{"formula": "ScRuGa2", "sg": "Fm-3m", "xc": "DFT-r2SCAN", "real permittivity ε′ at 633 nm": 5.4, "ε″(633 nm)": 17}
{"formula": "B-Ta2O5", "sg": "C2/c", "lab value": "Ta2O5 (Amm2): band gap = 4.0 eV (powder, diffuse reflectance)", "xc": "DFT-HSE06", "calculated smallest direct gap [eV]": 4.939}
{"formula": "SmTi2AlN", "sg": "P4/mmm", "xc": "PET-OMat-S (machine-learned potential)", "cell volume per atom [Å3/atom]": 17.2}
{"formula": "Eu3Ag2", "sg": "P4/mbm", "lab value": "volume = 32.32 Å³/atom (diffraction)", "xc": "DFT-r2SCAN", "cell volume per atom [Å3/atom]": 30.7}
{"formula": "Cu3GeBr2F6", "sg": "C2/m", "xc": "r2SCAN+U", "3d orbital population per Cu atom (occupied states)": 9.7, "centroid of the occupied Cu 3d PDOS (E_F = 0) [eV]": -2.24, "4s orbital population per Ge atom (occupied states)": 0.5, "centroid of the occupied Ge 4s PDOS (E_F = 0) [eV]": -9.72, "4p orbital population per Ge atom (occupied states)": 0.7, "centroid of the occupied Ge 4p PDOS (E_F = 0) [eV]": -6.90}
{"formula": "Ba2HfS2Se2", "sg": "I4/mmm", "xc": "DFT-r2SCAN", "remark": "doubtful", "hole eff. mass (directional harmonic avg.) [m0]": 0.844}
{"formula": "AcSCl", "sg": "Pnma", "case": "(101) face", "xc": "r2SCAN+rVV10", "E_surf [J/m^2]": 0.65}
{"formula": "AgGa5Al6", "sg": "C2/m", "xc": "DFT-r2SCAN", "real permittivity ε′ at 633 nm": -53, "ε″(633 nm)": 24}
{"formula": "BaCu3O4", "sg": "Cmmm", "case": "+1.5% uniaxial strain along [001]", "xc": "DFT-r2SCAN", "distance from Ba to its farthest first-shell neighbor [angstrom]": 2.824, "average transverse strain [%]": -0.128}
{"formula": "ScMg2Rh3", "sg": "P-3m1", "xc": "DFT-r2SCAN", "interband ε_2 at 3 eV": 8.3, "interband ε_2 at 5 eV": 8.5}
{"formula": "Ca2SiS4", "sg": "Pnma", "case": "Cl on S's site, site 8d at 0.17 0.54 0.27", "xc": "r2SCAN with HSE06 band edges", "no-phonon line energy for hole trapping by the defect in charge state 0 [eV]": 2.68, "Franck-Condon shift d_FC for capture of a hole by a center of charge 0 [eV]": 1.34, "average vibrational quantum for hole capture by a center of charge 0 [meV]": 29, "lower-bound Huang-Rhys factor for capture of a hole by the defect with charge 0": 45.8, "ΔE_b (classical, nonradiative hole capture, q = 0) [eV]": 0.34, "free-to-bound emission peak (radiative hole capture, initial q = 0) [eV]": 1.34}
{"formula": "BiPtGaSe4", "sg": "C2/m", "case": "ISPIN = 1", "xc": "r2SCAN+rVV10", "formation energy from the elements [eV atom⁻¹]": -0.47}